vacancy-ordered double perovskite cesium tellurium iodide, (111) face, film thickness 20.1 Å | HSE06@PBE | theoretical bandgap 1.89 eV; vs experimental value: bulk Cs2TeI6 (Fm-3m): optical gap 1.52 eV (optical)
O5TaV in Pnma | r²SCAN | bulk modulus B 124 GPa
PtSSe3Sn in Pm, free-standing 2D crystal, 2-layer slab | PET-OMat-S+D3(BJ) (machine-learned potential) | cleavage energy E_cl 0.51 J/m²
F2NaO2Ru in I4_1md | r²SCAN | crystallographic density D_x 4.63 g/cm3 | cohesive energy per atom 4.32 eV/atom
cubic perovskite lithium barium fluoride, uniaxial [001] strain of +3%, laterally clamped | PET-OMat-S (machine-learned potential) | strain-induced change in total energy 4.036 meV/atom | uniaxial stress σ (positive in tension) 3.133 GPa
LaIr2 in Fd-3m | r²SCAN | volume 19.0 Å³/atom; vs experimental value: volume 18.92 Å³/atom (diffraction)
InY2 in P6_3/mmc | GGA-PBE | E_f -0.40 eV/atom
GaLiMgSn in P4mm | r²SCAN | volume 19.8 Å³/atom
Mg2TiB6 in P6/mmm | GGA-PBE | crystallographic density D_x 3.25 g/cm3 | formation energy with respect to competing phases 35 meV/atom | cohesive energy per atom 5.49 eV/atom | N(E_F) 0.23 per eV per atom
LaRhSi2 in Cmcm | r2SCAN+rVV10 | crystallographic density D_x 6.45 g/cm3 | formation energy with respect to competing phases 6 meV/atom | cohesive energy per atom 5.92 eV/atom | N(E_F) 0.47 per eV per atom
C2NTaZr2 in P3m1 | GGA-PBE (remark: doubtful: it includes the strain energy of another functional's geometry) | E_f -1.15 eV/atom
AlGeHSr in P3m1, -1% equibiaxial strain in (0001) | GGA-PBE | CBM effective mass 0.23 m_e
CrMn2O6, free-standing 2D crystal | HSE | theoretical bandgap 2.03 eV
AcCuLaO4 in I4mm | r2SCAN+rVV10 | highest magnetic moment on any atom 0.50 Bohr magnetons | saturation magnetisation μ_0M_s 0.00 T | energy of the lowest non-ferromagnetic order relative to the ferromagnetic state -96 meV per magnetic atom
PtRh3 in Pm-3m | GGA-PBEsol | crystallographic density D_x 15.09 g/cm3 | average nearest-neighbor distance ⟨d_NN⟩ 2.696 Å | lattice constant a 3.813 Å | mean Pt–neighbor distance (12 nearest neighbors) 2.696 Å | mean Rh–neighbor distance (12 nearest neighbors) 2.696 Å
copper bismuth oxide (Bi2CuO4) in C2/c | r²SCAN | crystallographic density D_x 8.38 g/cm3 | cohesive energy per atom 3.95 eV/atom; vs experimental value: Bi2CuO4 (kusachiite, P4/ncc): density 8.64 g/cm³ (X-ray density)
rock-salt strontium telluride, (001) biaxial strain, ε_∥ = +1.6%, ε_⊥ = 0 | GGA-PBEsol | average nearest-neighbor distance ⟨d_NN⟩ 3.307 Å | shortest Te–neighbor distance in the first coordination shell 3.307 Å | maximum distance from Te to its first-shell neighbors 3.360 Å
fcc silver | GGA-PBEsol | maximum phonon frequency at Γ (simulation cell) 174.6 1/cm | isotropic Poisson ratio (VRH) 0.364 | longitudinal wave speed c_L in a polycrystal 3.914 km s⁻¹ | S-wave velocity of the polycrystalline material 1.810 km s⁻¹ | Debye characteristic temperature from elastic data 237.7 K; vs experimental value: Poisson's ratio 0.37 (fcc, 298 K), longitudinal speed of sound 3.6 km/s (approximate), transverse speed of sound 1600 m/s, Debye temperature 215 K (fcc, 298 K)
NdP2PdRh in P4/nmm | r²SCAN | E_f -1.17 eV/atom
Mn4S8Ta in R3m | r²SCAN (remark: the magnetic order is undecided) | highest magnetic moment on any atom 4.06 Bohr magnetons | saturation magnetisation μ_0M_s 0.39 T | absolute DOS spin polarization at E_F 9 % | energy of the lowest non-ferromagnetic order relative to the ferromagnetic state -11 meV per magnetic atom
BrKO3 in R3m, P = 1.5 GPa | GGA-PBEsol (remark: without LO-TO splitting) | highest Γ-point phonon frequency 767 1/cm
FeO4Sr2 in Cmce, double counting: following, kelvin: 600 | PBEsol+DMFT at 600 K | magnetic-ion character at the poorer band edge in DMFT, set to 0 if gapless or if a wide band determines the gap 0.0 %
AlGaAs2 on GaAs at −0.4% strain, anion first | HSE06 with PBE spin-orbit shift and PBE potential alignment (remark: positive if it keeps its carrier in the second material) | valence band discontinuity 0.260 eV | CBM offset 0.212 eV
BaIr2Zn2B in P4/mmm | r²SCAN | crystallographic density D_x 10.41 g/cm3 | cohesive energy per atom 4.69 eV/atom | N(E_F) 0.33 per eV per atom
Cl2CrCsF in I4/mcm | r2SCAN+rVV10 | volume 23.7 Å³/atom
palmierite-type potassium strontium sulfate | r²SCAN (remark: without LO-TO splitting) | highest Γ-point phonon frequency 1149 1/cm
RbSbSe in Pnma | HSE | theoretical bandgap 1.07 eV
Ag2PdCl5 in P-1, gap: HSE06, wavelength: 589, thickness: 500 | r2SCAN with independent particles and HSE06's gap | IPA optical dielectric constant 17.36
CdO in Fm-3m, at 8 GPa | GGA-PBEsol | volume 12.3 Å³/atom; vs experimental value: CdO (Fm-3m) at ambient pressure: volume 12.95 Å³/atom (diffraction)
K2S in Fm-3m, at 3 GPa | GGA-PBEsol (remark: without LO-TO splitting) | highest Γ-point phonon frequency 208 1/cm
antifluorite rubidium sulfide, -1.2% equibiaxial strain in (110) | PET-OMat-S (machine-learned potential) | volume 39.5 Å³/atom; vs experimental value: unstrained Rb2S (Fm-3m): volume 37.31 Å³/atom (diffraction)
As2In6PSb3 in Cm, +0.5% equibiaxial strain in (100) | GGA-PBE | D(E) averaged from about 0.4 eV below to about 0.4 eV above E_F 0.435 states/eV per atom | strain-induced change in total energy 0.060 meV/atom | mean in-plane normal stress in the tension-positive convention 0.358 GPa